Computed values

We ran r2SCAN+rVV10 on Au2SrTe2 (space group I4_1/amd) and found that its Au–Te nearest-neighbor distance is 2.59 angstrom and its Sr–Te nearest-neighbor distance is 3.32 angstrom.
When Sn4Au2Co (space group C2/m) is calculated with DFT-r2SCAN, the modulus of the Co atomic spin moment with SO coupling is 0.70 Bohr magnetons and the net spin moment with SOC is 0.53 μB per formula unit.
We ran r2SCAN + spin-orbit coupling on VBiNaCl6 (space group P-31c) and found that its spin magnetisation is 0.15 T.
When Zn3Ir4Zr2 (space group C2/m) is calculated with DFT-r2SCAN, the ħω_p is 3.37 eV, the rms Fermi velocity ⟨v_F²⟩^(1/2) is 4.24 ×10⁵ m/s, the resistivity–mean free path product (ρλ) is 20.1 ×10⁻¹⁶ Ω m², the ħω_p,min is 3.04 eV, the ω_p,max is 3.67 eV and the ρλ along the most favorable axis is 17.4 ×10⁻¹⁶ Ω m².
We ran DFT-r2SCAN on V2NiPd (space group P4/mmm) and found that its N(E_F) is 0.94 per eV per atom.
When Sn3InPt2Ba2 (space group Cm) is calculated with DFT-r2SCAN, the ħω_p is 3.90 eV, the rms Fermi velocity ⟨v_F²⟩^(1/2) is 6.62 ×10⁵ m/s, the resistivity–mean free path product (ρλ) is 22.1 ×10⁻¹⁶ Ω m², the ħω_p,min is 3.17 eV, the ω_p,max is 4.33 eV and the ρλ along the most favorable axis is 18.2 ×10⁻¹⁶ Ω m².
When PdSc3N (space group I4/mcm) is calculated with r2SCAN+rVV10 (remark: doubtful: it includes the strain energy of another functional's geometry), the formation energy from the elements is -1.29 eV/atom.
We ran DFT-r2SCAN on Hf3Sc (space group Pmmn) and found that its bulk resistivity times mean free path along the axis where the product is largest is 20.5 ×10⁻¹⁶ Ω m².
When Mo2AgScO8 (space group P-3m1) is calculated with DFT-HSE06, the calculated band-gap energy is 4.80 eV.
We ran DFT-r2SCAN on AgRbC2 (space group P4/mmm) and found that its energy above the convex hull is 359 meV per atom, its cohesive energy E_c is 4.39 eV/atom and its density ρ is 3.37 g/cc.
When FeNiSr2O6 (space group Fm-3m) is calculated with r2SCAN+U, the modulus of elasticity in shear is 90.2 GPa, the E is 224 GPa, the Poisson ratio is 0.24, the density ρ is 5.72 g/cc, the hydrostatic bulk modulus is 146 GPa and the universal anisotropic index is 0.01.
When beta-lead dioxide (space group P4_2/mnm) (under biaxial strain of +2.4% in the (100) plane) is calculated with DFT (LDA), the mean atomic volume is 13.9 Å^3/atom. In experiments on unstrained PbO2 (P42/mnm), the volume is 13.88 Å³/atom (diffraction).
When the Ga(Si) defect in zinc silicate-IV is calculated with r2SCAN, against HSE06's band edges, the acceptor transition level relative to the valence band maximum is 1.69 eV and the depth ΔE of the deepest defect level from the closer of E_c and E_v is 1.69 eV.
We ran DFT-HSE06 on the BiLaCaSrO6 (010) surface (space group Pc) (terminated by O over O and SrO, from the bulk band edges) and found that its surface electron affinity χ is 3.04 eV.
We ran DFT-HSE06 on AlAuY2O5 (space group P31m) and found that its calculated direct band gap is 3.79 eV.
We ran DFT-r2SCAN on GaPd6Cr (space group P4/mmm) and found that its N(E_F) is 0.96 per eV per atom.
When Cu5ZnPt2 (space group I4/mmm) is calculated with DFT-PBEsol (remark: without LO-TO splitting), the ω_max(Γ) is 252 cm⁻¹.
We ran r2SCAN+rVV10 on Sr2EuSe3 (space group P-3m1) and found that its principal component of the electric field gradient at the strontium site is -0.25 ×10²¹ V/m², its η_Q(Sr) is 0.00, its Sr quadrupolar coupling magnitude is 1.82 MHz, its highest ν_NQR(Sr) is 0.303 MHz, its principal component of the electric field gradient at the europium site is 0.79 ×10²¹ V/m² and its η_Q(Eu) is 0.00.
We ran r2SCAN+rVV10 on La6SbP2Te3 (space group C2/m) and found that its imaginary part of the dielectric constant due to interband transitions at 0.5 eV is 34, its imaginary part of the dielectric constant due to interband transitions at 0.75 eV is 13, its imaginary part of the dielectric constant due to interband transitions at 1 eV is 6.4, its imaginary part of the dielectric constant due to interband transitions at 1.25 eV is 2.8, its imaginary part of the dielectric constant due to interband transitions at 1.5 eV is 1.5 and its imaginary part of the dielectric constant due to interband transitions at 2 eV is 3.3.
When Sc2CO (space group C2/c) is calculated with DFT-r2SCAN, the imaginary part of the dielectric constant due to interband transitions at 3 eV is 5.9 and the imaginary part of the dielectric constant due to interband transitions at 5 eV is 7.7.
When FeTiSi (space group Amm2) is calculated with DFT-r2SCAN, the bulk modulus K is 158 GPa.
When Al4AuCo3 (space group P3m1) is calculated with DFT (LDA), the magnetic moment per atom is 0.40 μB per atom.
When Cr4TaTi (space group F-43m) is calculated with WC, the DOS within ~0.2 eV of E_F is 0.630 states/eV per atom.
We ran DFT-HSE06 on Sr2BaAs4 (space group Fdd2) and found that its calculated direct band gap is 1.31 eV and its calculated E_g (with SOC) is 1.11 eV.